{"compound": "rock-salt yttrium monoselenide", "space_group": "Fm3̄m", "method": "r²SCAN", "mean atomic volume [Å³ per atom]": 23.9, "observed": "volume = 23.76 Å³/atom (diffraction)"}